Computed values

We ran r2SCAN+rVV10 on ZrTaTe₄ (space group Cm) and found that its V/N is 29.3 Å3/atom. When ThTiO4 (space group I41/amd) is calculated with HSE, the V/N is 14.8 Å3/atom. We ran r²SCAN on Sc3Ga5O12 (space group Pc) and found that its V/N is 11.1 Å3/atom. When Cu(NH₃)₂Br (space group C2/c) is calculated with r2SCAN+rVV10, the V/N is 10.9 Å3/atom. When it is measured, the volume is 11.30 Å³/atom (100 K, diffraction). When TlHgSbTe₃ (space group Cmc2₁) is calculated with r2SCAN+rVV10, the V/N is 32.1 Å3/atom. We ran PET-OMAD-S (machine-learned potential) on ZrCO₄ (space group I4₁/amd) and found that its V/N is 9.3 Å3/atom. We ran r2SCAN+rVV10 on Na2ScInBr6 (space group C2/m) and found that its V/N is 29.2 Å3/atom. When rock-salt yttrium monosulfide (space group Fm3̄m) (+1% axial strain in the [110] direction) is calculated with GGA-PBEsol, the V/N is 20.4 Å3/atom. As measured, unstrained YS (Fm-3m) has a volume of 20.65 Å³/atom (diffraction). When AuTeI₃ (space group C2/m) is calculated with r2SCAN+rVV10, the V/N is 38.2 Å3/atom. We ran r²SCAN on Re₄B₅ (space group P6₃/mmc) and found that its V/N is 10.1 Å3/atom. When B1 magnesium selenide is calculated with PET-MAD-S 1.6 (machine-learned potential), the V/N is 20.5 Å3/atom. When ordered GaAs₀.₇₅P₀.₂₅ (space group P4̄3m) is calculated with MACE-MPA-0 (machine-learned potential), the V/N is 22.9 Å3/atom. When Ru₂Al₃ (space group I4/mmm) is calculated with GGA-PBEsol, the V/N is 13.5 Å3/atom. We ran BLYP+D3(BJ) on sphalerite zinc selenide and found that its V/N is 23.1 Å3/atom. Experimentally, it has a volume of 22.55 Å³/atom (diffraction). We ran HSE on NaLi₂AuS₂ (space group Ibam) and found that its V/N is 18.9 Å3/atom. We ran r2SCANh on LiBaSb (space group P6₃/mmc) and found that its V/N is 32.1 Å3/atom. In experiments on it, the volume is 31.22 Å³/atom (293 K, diffraction).